Computed values

Stillinger-Weber (force field) predicts that Zn6Hg2S6TeSe (Imm2) (+1.6% biaxial strain in the (001) plane, other dimensions held) has an energy relative to the unstrained cell of 5.972 meV/atom and a mean in-plane stress, positive in tension of 2.566 GPa.

r2SCAN+rVV10 predicts that ZrGeSeS3 (Cmc2_1) has a hole mass (along c) of 0.24 m_e, a hole mass (along b) of 1.2 m_e and a hole mass (along a) of 1.3 m_e.

DFT-r2SCAN gives RbPtTeO6 (P312) a formation energy of -1.03 eV per atom.

DFT-r2SCAN gives Ta4Nb2W5 (P-1) a states at the Fermi level per eV per atom of its element (Ta 5d) of 0.85, a states at the Fermi level per eV per atom of its element (Nb 4d) of 0.75 and a states at the Fermi level per eV per atom of its element (W 5d) of 0.55.

r2SCAN + spin-orbit coupling gives conduction-band electrons in Y3AlC (Pm-3m) (remark: The undoped crystal's own electrons and holes change the coefficient by 10 μV/K or more up to 10²⁰ per cm³ at 300 K, up to 10²⁰ at 600 K and up to 10²¹ at 900 K, and the second set's often at heavier doping and lower temperature too. Those values hang on the overlap, and on giving electrons and holes the same relaxation time. r2SCAN can close a real gap. HSE06 gives these bands no gap) a highest power factor over relaxation time (300 K) of 4.6 ×10¹⁰ W/(m K² s), a highest power factor over relaxation time (600 K) of 16 ×10¹⁰ W/(m K² s) and a highest power factor over relaxation time (900 K) of 27 ×10¹⁰ W/(m K² s).

DFT-r2SCAN predicts that V12NiGe3 (Pmmm) has a nearest neighbours (V–V) of 2.21 Å, a nearest neighbours (V–Ni) of 2.60 Å and a nearest neighbours (V–Ge) of 2.61 Å.

DFT-r2SCAN gives a neutral vacancy on the O sublattice in Rb2CdO2 (Pbcn) (O-rich regime) a unrelaxed formation energy of 3.76 eV and a change of net moment of 0.0 μB.

DFT-r2SCAN predicts that Y6GeS4 (Cmcm) has an absorption of a small sphere in water (400 to 700 nm) of 32 μm²/μm³ and an absorption of a small sphere in water (700 to 1350 nm) of 7.9 μm²/μm³.

r2SCAN+rVV10 predicts that C10H14N4O4S (Fdd2) has a bulk over shear modulus of 2.35, a longitudinal sound speed of 4.47 km/s, a transverse sound speed of 2.33 km/s, a mean sound speed of 2.60 km/s, a Debye temperature of 367 K and a minimum lattice thermal conductivity of 1.1 W/(m K).

r2SCAN+rVV10 predicts that Y6As2PTe3 (C2/m) has a resistivity times mean free path along worst axis of 47.6 ×10⁻¹⁶ Ω m².

DFT-r2SCAN gives Ti3Fe4Zn (P4/mmm) a net magnetic moment of 0.58 μB per atom.

SCAN gives Au2Ag3 (P2/m) a calculated band gap of 0.00 eV.

r2SCAN+rVV10 gives CaS2O3·6H2O (P-1) a mean Bader basin volume (Ca) of 11.5 Å³, a mean Bader basin volume (H) of 2.0 Å³, a mean Bader basin volume (S) of 17.6 Å³ and a mean Bader basin volume (O) of 16.4 Å³.

DFT-PBEsol gives SrPt2Zn3 (P6/mmm) (+3.38% shear strain between [11-20] and [1-100]) a lowest optical phonon at the zone centre (negative if imaginary) of 82.42 cm⁻¹.

When Ag2Pd14Te9 (I4/m) is measured, the density is 9.9 g/cm³ (lukkulaisvaaraite, measured on synthetic sample). DFT-r2SCAN predicts that Ag2Pd14Te9 (I4/m) has a shear modulus of 34.8 GPa, a Young's modulus of 93.8 GPa, a Poisson ratio of 0.35, a density of 9.71 g/cm³, a hydrostatic bulk modulus of 104 GPa and a universal anisotropy index of 0.11.

DFT-HSE06 predicts that MgCd4Se5 (R3m) has an electronic permittivity of 5.64, a refractive index of 2.38, a birefringence of 0.015, a reflectance below the gap of 0.166 and an electronic polarisability of 40.5 Å³ per formula unit.

DFT-r2SCAN gives H in an interstitial position in Sm2TmSi2 (P4/mbm) (remark: 4f moments left out) a binding energy of one added H atom of 0.69 eV, a volume that one added H atom takes up of -1.6 Å³ and a change of the cell's net moment with one H atom added of -0.51 μB.

r2SCAN+rVV10 predicts that CaLa4S5 (I4/m) has a states at the Fermi level of 0.44 per eV per atom.

r2SCAN+rVV10 gives RbKMgCl4 (I4mm) an electron mass (in the ab plane) of 0.41 m_e and an electron mass (along c) of 0.45 m_e.

r2SCAN-L predicts that Cu2ZnPbO4 (C2/m) (remark: doubtful: it includes the strain energy of another functional's geometry) has a formation energy of -0.96 eV per atom.

DFT-r2SCAN gives La3Ga4Si4 (C2/m) a states at the Fermi level per eV per atom of its element (La 5d) of 0.51, a states at the Fermi level per eV per atom of its element (La 4f) of 0.12, a states at the Fermi level per eV per atom of its element (Ga 4s) of 0.055, a states at the Fermi level per eV per atom of its element (Ga 4p) of 0.15 and a states at the Fermi level per eV per atom of its element (Si 3p) of 0.19.

DFT-r2SCAN predicts that PdPt4InGe (P4/mmm) has a mean Bader charge (Pd) of -0.16 e, a mean Bader charge (Pt) of -0.44 e, a mean Bader charge (In) of 1.10 e and a mean Bader charge (Ge) of 0.83 e.

vdW-DF-cx gives Cr5Ge3 (I4/mcm) a spin moment of Cr of 0.46 μB.

r2SCAN+U gives SrPu4O12 (C2/m) a net spin moment (with spin-orbit coupling) of 9.48 μB per formula unit.

DFT-r2SCAN gives Y2AgZn3 (Fmmm) a field gradient Vzz (Ag) of 14.4 ×10²¹ V/m² and a field gradient's asymmetry (Ag) of 0.08.

DFT-r2SCAN predicts that PdRh2Te6 (C2/m) has a shear modulus of 32 GPa and a Young's modulus of 83 GPa.

r2SCAN+rVV10 gives rhombohedral LaCuO2 (01-12) on tetragonal LaOF (100) a work of separation of 0.74 J/m², a shortest distance across of 2.43 Å and an interface dipole of 0.56 eV.

DFT-r2SCAN predicts that ScIr2O6 (P-31m) has a net magnetic moment of 0.00 μB per atom.

DFT-r2SCAN gives GaAl3As4 (P-43m) a rms displacement along one axis (Al, 0 K) of 5.1 pm, a rms displacement along one axis (Al, 300 K) of 8.9 pm, a rms displacement along one axis (Ga, 0 K) of 4.3 pm, a rms displacement along one axis (Ga, 300 K) of 9.0 pm, a rms displacement along one axis (As, 0 K) of 4.0 pm and a rms displacement along one axis (As, 300 K) of 8.3 pm.

r2SCAN+rVV10 gives Ta (110) on a rutile-type RuO2 (110) substrate a spacing of 0.82 Å.

Experiment gives AgTlI2 (I4/mcm) at ambient pressure a volume of 33.30 Å³/atom (diffraction). DFT-r2SCAN predicts that AgTlI2 (I4/mcm) (under 3 GPa) has a volume of 30.9 Å³ per atom.

DFT-r2SCAN predicts that Ni15RhGe4 (P4/mmm) has a states at the Fermi level of 0.68 per eV per atom.